Calculated properties

Sr2Ca4TeSe5 (space group C2) / SevenNet-l3i5+D3(BJ) (machine-learned potential) / lowest q = 0 optical phonon frequency ν_opt (minus sign if imaginary): 75.63 cm⁻¹
intermetallic Cu10InSn (space group C2/m), (010) in-plane biaxial strain of -1.6% / DFT-PBEsol / lowest q = 0 optical phonon frequency ν_opt (minus sign if imaginary): 43.67 cm⁻¹
(101) BiPS4 surface (space group Ibca), top layer BiS4, then S, from the bulk band edges / r2SCAN+rVV10 / VBM depth below vacuum: 6.15 eV
rubidium yttrium thorium sulfide Rb3Y2ThS6 (space group C2/m) / r2SCAN+rVV10 / volume-specific absorption cross-section σ_abs/V of a small sphere in H₂O (400–700 nm): 1.4 μm²/μm³ / volume-specific absorption cross-section σ_abs/V of a small sphere in H₂O (700–1350 nm): 5.3 μm²/μm³
ThCr2Si2-type LaNi2As2 / DFT-r2SCAN / worst-axis ρ_0λ: 15.4 ×10⁻¹⁶ Ω m²
beta-Ca2SiO4, H interstitial, growth conditions most conducive to defect formation / r2SCAN with HSE06 band edges / formation energy at the VBM for charge state +1: -1.88 eV / formation energy at the VBM for charge state -1: 6.23 eV
sodium thallium uranium sulfide Na3Tl2US6 (space group C2/m) / DFT-r2SCAN / formation energy from the elements: -1.10 eV per atom
intermetallic CsTl6Bi2 (space group P4/mmm) / r2SCAN+rVV10 / mean net atomic charge of Cs from Bader analysis: 0.70 e / mean net atomic charge of Tl from Bader analysis: 0.02 e / mean net atomic charge of Bi from Bader analysis: -0.42 e
ScHfS3 (space group P21/m) / DFT-r2SCAN / bulk modulus B: 65 GPa
Y5Ge2Bi (space group I4/mcm) / DFT-r2SCAN / elastic stiffness C11: 119 GPa / elastic stiffness C12: 29.7 GPa / elastic stiffness C13: 44.2 GPa / elastic stiffness C33: 98.7 GPa / elastic stiffness C44: 42.2 GPa / elastic stiffness C66: 34.5 GPa
Ti3SnO7 (space group P21/m) / r2SCAN + SOC / Seebeck coefficient S (undoped, DOS scattering, 900 K): 210 uV/K
intermetallic CoCuAl5 (space group R3m) / PET-OMat-S (machine-learned potential) / C44: 51.95 GPa / ν_VRH: 0.298 / polycrystalline longitudinal elastic wave velocity v_l: 6.316 km/s / shear sound speed (polycrystalline): 3.386 km/s / elastic Debye temperature θ_D: 462.1 K
Sc2B2Se (space group R-3m) / DFT-r2SCAN / net spin moment: 0.00 μB per atom
hafnium tantalum boride HfTaB4 (space group P6/mmm) / DFT-PBEsol / bulk modulus B: 292 GPa
Nb2Ir2GeSi (space group Pm) / DFT-r2SCAN / formation energy from the elements: -0.79 eV per atom
barium magnesium phosphide Ba2MgP2 (space group Cmc21) / r2SCAN+rVV10 and r2SCAN / highest thickness-shear piezoelectric coupling K²: 4.8 % / maximum clamped-film piezoelectric constant e_31,f: 0.52 C m⁻² / largest piezoelectric energy harvesting (PEH) figure of merit: 1.9 GPa
K3Cd2SbO6 (space group C2/m), antisite K on the Cd sublattice, growth conditions most conducive to defect formation / r2SCAN with HSE06 band edges (remark: further charges may be stable) / formation energy at the VBM for charge state -1: 2.63 eV
ZrTiGe2O8 (space group Immm), at 5 GPa / SG4 (remark: without LO-TO splitting) / highest-frequency Γ mode without LO–TO splitting: 833 cm⁻¹
strontium magnesium iridium oxide Sr3MgIrO6 (space group R-3c) / DFT-r2SCAN / average phonon frequency: 295 cm⁻¹ / Debye temperature from the mean phonon frequency: 567 K / maximum phonon gap: 47 cm⁻¹ / zero-point energy correction: 54.9 meV/atom / specific isochoric heat capacity c_v at T = 298 K: 0.394 J/(g K)
UAsSe (space group P4/nmm) / rVV10 / net spin moment: 0.83 μB per atom; vs lab value: saturation moment per atom 0.43 μB (4.2 K, spontaneous moment from easy-axis magnetisation)
(110) intermetallic Ag5Ga4 surface (space group I4/mmm), film 7.0 angstroms in thickness / DFT-PBEsol / DOS within ~0.2 eV of E_F: 0.335 states/eV per atom
TiN contact to H-terminated diamond(001) / DFT-r2SCAN / interface energy: 2.73 J m⁻²
Nb4AlC3 (space group P63/mmc), (10-10) surface, ending in Nb2AlC2 over Nb4C2 / DFT-r2SCAN / electron work function: 4.29 eV
rhodium silicide Rh4Si5 (space group P21/m), Ta at infinite dilution / DFT-r2SCAN (remark: it replaces Rh) / enthalpy of solution at saturation: 1.33 eV / solute-induced volume change: 5.5 Å³ per solute atom
lithium cobalt nitride LiCoN (space group Pmn21), (010) in-plane biaxial strain of +1.5% / DFT-r2SCAN / unit-cell parameter a: 2.817 angstrom / lattice parameter b: 4.711 angstrom / cell parameter along the c axis: 4.294 angstrom / density: 4.656 g cm⁻³ / average nearest-neighbor distance ⟨d_NN⟩: 1.882 angstrom / shortest bond length from Li to its first coordination sphere: 1.999 angstrom
barium gold hydride BaAuH3 (space group R3m) / DFT-PBEsol / formation energy from the elements: -0.38 eV per atom
Tl2YNpSe4 (space group P2/m) / r2SCAN+rVV10 / mean Bader atomic volume of thallium: 30.9 Å^3 / mean Bader atomic volume of yttrium: 15.5 Å^3 / mean Bader atomic volume of neptunium: 22.1 Å^3 / mean Bader atomic volume of selenium: 33.8 Å^3
silver indium selenide AgIn5Se8 (space group P-42m), Sn replacing In, Wyckoff 4m, x = 0, y = 0.5, z = 0.25, optimal growth conditions for forming this defect / r2SCAN+rVV10 with HSE06 band edges / formation energy at the VBM for charge state +1: -0.29 eV / formation energy at the VBM for charge state 0: 0.85 eV / formation energy at the VBM for charge state -1: 2.07 eV
(001) intermetallic Sc2TiAl6 surface (space group I41/amd) / DFT-r2SCAN / surface energy γ: 1.56 J m⁻²
lanthanum bismuth oxide La3BiO7 (space group Cmcm), conduction electrons / HSE06 + SOC / S (600 K, doping 1e+18 cm⁻³): -547 uV/K / S (600 K, doping 1e+19 cm⁻³): -350 uV/K / S (600 K, doping 1e+20 cm⁻³): -167 uV/K / S (600 K, doping 1e+21 cm⁻³): -50 uV/K
Pd2SnP (space group Pnma), S substituting for P, 1 in 8 / SevenNet-l3i5 (machine-learned potential) / substitution energy: 0.35 eV
barium aluminum oxide Ba2Al6O11 (space group Pnnm) / DFT-r2SCAN / calculated E_g^dir: 5.00 eV